- β-H2CdO2, (0001) in-plane biaxial strain of -1%: HSE06@PBE calculated E_g 3.32 eV [expt.: H2CdO2 (P-3m1): band gap 4.45 eV (nanostructure, 40 nm, optical absorption)]